DFT-r2SCAN predicts that Ta2NbSi6 (space group C222) has a volume of 14.4 A^3/atom.
Experimentally, AlN (P63mc) has a volume of 10.43 Å³/atom (diffraction). optB86b-vdW predicts that cubic AlN (space group F-43m) has a volume of 10.6 A^3/atom.
DFT-r2SCAN gives Sc3InO6 (space group Pcca) a volume of 12.2 A^3/atom.
As measured, K2TaCl6 (Fm-3m) has a volume of 27.72 Å³/atom (293 K, diffraction). DFT-r2SCAN gives K2TaCl6 (space group I4/mmm) a volume of 27.4 A^3/atom.
DFT-r2SCAN predicts that SrSc2Ni9 (space group R-3m) has a volume of 13.6 A^3/atom.
DFT-r2SCAN predicts that ScIrCuSn (space group F-43m) has a volume of 16.5 A^3/atom.
SevenNet-0 (machine-learned potential) predicts that SrMgS2O8 (space group R-3) has a volume of 12.3 A^3/atom.
When AgCuO2 (R-3m) is measured, the volume is 12.39 Å³/atom (diffraction). DFT-PBEsol gives AgCuO2 (space group C2/m) a volume of 11.9 A^3/atom.
DFT-r2SCAN predicts that CaGa2Bi (space group P4/mmm) has a volume of 24.2 A^3/atom.
DFT-r2SCAN predicts that EuMg2H6 (space group P4/mmm) has a volume of 12.3 A^3/atom.
DFT-r2SCAN gives NiIr (space group I41/amd) a volume of 12.4 A^3/atom.
DFT-r2SCAN gives Ca2AlTiSi2O9F (space group P1) a volume of 11.2 A^3/atom.
HSE06+D3(BJ) gives TiPtS2Se2 (space group P-3m1) a volume of 19.4 A^3/atom.
DFT-PBEsol predicts that KBaI2Br (space group P4/mmm) (at p = 1.5 GPa) has a volume of 49.5 A^3/atom.
DFT-PBEsol gives Rb6TeSF2 (space group Fm-3m) a volume of 31.1 A^3/atom.
DFT-r2SCAN predicts that Li3PuS3 (space group R-3) has a volume of 20.2 A^3/atom.